We ran r2SCAN on Be2Pd2Ca (space group I4/mmm) and found that its volume is 15.8 Å^3/atom.
As measured, MnNaO2 (C2/m) has a volume of 10.70 Å³/atom (diffraction). We ran r2SCAN on MnNaO2 (space group Cmmm) and found that its volume is 10.5 Å^3/atom.
As measured, MgCs2H4 (Pnma) has a volume of 23.59 Å³/atom (diffraction). We ran r²SCAN+rVV10 on MgCs2H4 (space group I4/mmm) and found that its volume is 18.9 Å^3/atom.
Measurements on Al2HgSe4 (I-4) find a volume of 24.99 Å³/atom (diffraction). We ran PBE on defect chalcopyrite Al2HgSe4 and found that its volume is 27.0 Å^3/atom.
We ran PBEsol on SnPd3Mg3Sb2 (space group P3m1) and found that its volume is 20.5 Å^3/atom.
We ran r2SCAN on BeSrF4 (space group P21/c) and found that its volume is 12.3 Å^3/atom.
We ran PBE on ZrBH (space group Cmcm) and found that its volume is 9.9 Å^3/atom.
When CrFeLiF6 (space group P42nm) is calculated with PBE, the volume is 11.5 Å^3/atom.
As measured, unstrained Co3Ta (Pm-3m) has a volume of 12.36 Å³/atom (diffraction). When γ′-Co3Ta (uniaxially strained by +1% along [001]) is calculated with EAM (force field), the volume is 12.4 Å^3/atom.
When C5H4OS2 (space group P-1) is calculated with r²SCAN+D4, the volume is 12.5 Å^3/atom.
When Pb3BrF5 (space group Pm) is calculated with r2SCAN, the volume is 18.9 Å^3/atom.
As measured, MgH2 (P42/mnm) has a volume of 10.27 Å³/atom (diffraction). We ran AM05 on α-MgH2 (space group P42/mnm) and found that its volume is 10.3 Å^3/atom.
Experimentally, TiSi2 (Fddd) at ambient pressure has a volume of 14.14 Å³/atom (diffraction). We ran MACE-MPA-0 (machine-learned potential) on C54-TiSi2 (P = 6 GPa) and found that its volume is 13.4 Å^3/atom.
When V2Ni (space group Fm-3m) is calculated with LAK, the volume is 14.8 Å^3/atom.
We ran r2SCAN on PtCuAsS3 (space group P21) and found that its volume is 17.0 Å^3/atom.
When GaGeSe (space group P-3m1) is calculated with optB86b-vdW, the volume is 24.6 Å^3/atom.
When Mn4CuO8 (space group Cm) is calculated with r2SCAN, the volume is 10.2 Å^3/atom.
When AgCuAl2 (space group P3m1) is calculated with PBEsol, the volume is 15.0 Å^3/atom.
Measurements on AgNbO3 (Pbcm) find a volume of 12.15 Å³/atom (292 K, diffraction). When AgNbO3 (space group Cmcm) is calculated with r2SCAN, the volume is 12.1 Å^3/atom.
We ran r²SCAN+rVV10 on SrBaP2O7 (space group Cmc21) and found that its volume is 14.5 Å^3/atom.
We ran PET-MAD-S 1.6 (machine-learned potential) on WSiC2 (space group P3m1) and found that its volume is 11.4 Å^3/atom.
When NaLi3Cl4 (space group Pm-3m) is calculated with PBEsol, the volume is 17.9 Å^3/atom.
When tetragonal BaNi2As2 (space group I4/mmm) is calculated with PET-OMat-S (machine-learned potential), the volume is 20.3 Å^3/atom.
We ran r²SCAN+U on FeZnO2 (space group Fdd2) and found that its volume is 12.1 Å^3/atom.
When antiperovskite AlSc3C (space group Pm-3m) is calculated with r2SCAN, the volume is 18.2 Å^3/atom.
Measurements on LiTe3 (P-3c1) find a volume of 29.25 Å³/atom (diffraction). When LiTe3 (space group R-3m) (spin-unpolarized) is calculated with r2SCAN, the volume is 28.2 Å^3/atom.
When FeCoLiF6 (space group P321) is calculated with r²SCAN+U, the volume is 10.9 Å^3/atom.
When RuTiTe (space group F-43m) is calculated with r2SCAN, the volume is 18.9 Å^3/atom.
We ran PET-MAD-S 1.6 (machine-learned potential) on Al2PAs (space group P-4m2) (ε_biax = +3% in the (001) plane) and found that its volume is 22.4 Å^3/atom.
When Be2ZnN2 (space group P-3m1) is calculated with r2SCAN, the volume is 8.3 Å^3/atom.
We ran LDA on MgLiAs (space group F-43m) and found that its volume is 18.7 Å^3/atom.
We ran r²SCAN+rVV10 on AcTe2 (space group P4/nmm) and found that its volume is 34.4 Å^3/atom.